Experimental results

Task: give the experimental result for PrB6 (Pm-3m, Z = 1).
Answer: unit cell volume 70.59 Å³

Task: give the experimental result for NiC6ON2H4Cl2 (P2/c, 32 atoms per cell, 293 K, diffraction).
Answer: unit cell volume 383.3 Å³

Task: give the experimental result for HgGa2Se4 (ordered tetragonal, I-4, Z = 2).
Answer: unit cell volume 352.1 Å³

Q: What unit cell volume has been measured for Co3S4 (linnaeite, spinel type, Fd-3m, Z = 8)?
A: 833.2 Å³.

Q: What unit cell volume has been measured for HoB12 (UB12 type, Fm-3m, 52 atoms per cell)?
A: 421 Å³.

Q: What unit cell volume has been measured for BiFeO3 (rhombohedral perovskite, R3c, hexagonal axes, 30 atoms per cell, 298 K, X-ray diffraction)?
A: 368.1 Å³.

Task: give the experimental result for NiHg (P4/mmm, 2 atoms per cell, diffraction).
Answer: unit cell volume 27.96 Å³

Task: give the experimental result for BaCo2P2O8 (P-3, Z = 1, diffraction).
Answer: unit cell volume 195.1 Å³

Task: give the experimental result for CuC4O6N8H4Br2 (P21/c, Z = 2, 298 K, diffraction).
Answer: unit cell volume 596.9 Å³

Q: What unit cell volume has been measured for Hg3O2CrO4 (P3121, 30 atoms per cell, X-ray diffraction)?
A: 441.3 Å³.

Task: give the experimental result for MnSnIr (F-43m, Z = 4, diffraction).
Answer: unit cell volume 236.3 Å³

Task: give the experimental result for Mg2Th (C36, P63/mmc, 24 atoms per cell, phase stable below 700 C).
Answer: unit cell volume 633.8 Å³

Task: give the experimental result for C5H3NO2Se (P21/c, Z = 4, 293 K, diffraction).
Answer: unit cell volume 594 Å³

Q: What unit cell volume has been measured for Sr3Au2 (R-3, hexagonal axes, Z = 9, diffraction)?
A: 1467 Å³.

Q: What unit cell volume has been measured for V3Si (Pm-3n, 8 atoms per cell, diffraction)?
A: 106.4 Å³.

Q: What unit cell volume has been measured for SmH3C3O6 (R3m, hexagonal axes, Z = 3, 293 K, diffraction)?
A: 382.7 Å³.